Computed values

[SOGGA11] lanthanum yttrium scandium phosphide LaY2ScP4 (space group Imma, #74): ΔHf = -1.81 eV/atom
[vdW-DF-cx] intermetallic Sc2AuCu (space group Fm-3m, #225): ΔHf = -0.56 eV/atom
[r²SCAN] intermetallic BaSr2Ga2Sn2 (space group Immm, #71): ΔHf = -0.73 eV/atom
[r²SCAN] RhIn3 (space group P42/mnm): ΔHf = -0.39 eV/atom
[r²SCAN] molybdenum silicide Mo2Si (space group I4/mcm, #140): ΔHf = -0.32 eV/atom
[GAM] ordered Hg0.5Zn0.5Se (space group I-42d, #122): ΔHf = -0.30 eV/atom
[PBEsol] MgCd3SeTe2S (space group Pm, #6): ΔHf = -0.59 eV/atom
[r2SCAN+rVV10] rubidium lithium yttrium chloride Rb2LiYCl6 (space group P21/c, #14): ΔHf = -2.49 eV/atom
[r²SCAN] LuTiNO2 (space group I212121, #24): ΔHf = -2.92 eV/atom
[PET-OMAD-S (machine-learned potential)] intermetallic MgZnAl (space group F-43m, #216): ΔHf = 0.03 eV/atom
[PBEsol] intermetallic TaNbRuCu (space group P2/m, #10): ΔHf = -0.07 eV/atom
[AM05] monoclinic GeP (remark: it relaxed far from the starting structure): ΔHf = -0.02 eV/atom; vs lab value: formation enthalpy = -25.12 kJ/mol, or -0.1302 eV/atom (298 K, dissociation pressure)
[r²SCAN] cesium rubidium silver germanide Cs2RbAgGe9 (space group P4, #75): ΔHf = -0.08 eV/atom
[r2SCAN+rVV10] intermetallic PtAu2Zn3 (space group P4/mmm, #123): ΔHf = -0.34 eV/atom
[r²SCAN] CuMgMo2N3 (space group P3m1): ΔHf = -0.70 eV/atom
[PET-OMat-S (machine-learned potential)] intermetallic Pu2Pt2Sn (space group P4/mbm, #127): ΔHf = -0.87 eV/atom